When SrLaIrN2 (I4mm) is calculated with r2SCAN, the density is 8.09 g/cm³, the energy above competing phases is 104 meV/atom, the cohesive energy is 5.42 eV/atom and the states at Fermi level is 0.15 per eV per atom.

When a neutral Sn_S center (next to 1 Sn and 2 Zr) in Zr₂TiSnS₈ (C2/m) (24-atom cell) is calculated with r2SCAN0 (remark: doubtful: the step to a band edge, which was taken from another method's bands, may not hold here), the computed gap between filled and empty levels is 0.000 eV.

We ran r2SCAN with independent particles and HSE06's gap, at 589 nm on K₂Hg₃Sn₂F₁₂ (C2/m) (gap: HSE06, wavelength: 589, thickness: 500) and found that its refractive index at 589 nm, if that lies below the direct gap is 1.89 and its birefringence at 589 nm, if that lies below the direct gap is 0.594.

When orthorhombic MgSiN₂ is calculated with evGW0, the computed band gap is 6.53 eV. As measured, it has a band gap of 5.6 eV (wurtzite-type superstructure, orthorhombic, powder, X-ray absorption and emission spectroscopy).

When tetragonal BaO2 (I4/mmm) (+1.2% biaxial strain in the (001) plane) is calculated with r2SCAN, the energy relative to the unstrained cell is 2.299 meV/atom and the mean in-plane stress, positive in tension is 2.114 GPa.

We ran HSE06@PBE on In2AlP2As (P3m1) and found that its computed smallest direct gap is 1.505 eV.

We ran PBE on Mg₂AlNbO₆ (R3) and found that its density is 4.19 g/cm³, its energy above competing phases is 43 meV/atom and its cohesive energy is 5.98 eV/atom.

We ran r2SCAN+rVV10 on CaAgBi (P6₃mc) and found that its magnetic moment is 0.00 μB per atom.

When In(NO2)Cl2 (C2/c) is calculated with rev-vdW-DF2, the energy above competing phases is 91 meV/atom.

When TiNbB₂ (Amm2) is calculated with r2SCAN, the magnetic moment is 0.00 μB per atom.

We ran r2SCAN+rVV10 on antifluorite Cu₂Te and found that its formation energy is 0.11 eV per atom. Experiment gives Cu2Te (hexagonal, P6/mmm) a formation enthalpy of -41.8 kJ/mol (298 K).

When cubic perovskite RbMgH₃ is calculated with r2SCAN, the density is 2.72 g/cm³, the energy above competing phases is 8 meV/atom and the cohesive energy is 2.22 eV/atom.

We ran r2SCAN on HfCrSi (Pnma) and found that its shear modulus is 97 GPa and its Young's modulus is 234 GPa.

We ran r2SCAN on CaCoC₂H (Amm2) and found that its volume is 10.1 Å³ per atom.

When IrI₄F₂ (I4/mmm) is calculated with rev-vdW-DF2, the volume is 27.6 Å³ per atom.

When ordered K₀.₅Na₀.₅I (P4/mmm) is calculated with PBEsol, the volume is 38.2 Å³ per atom.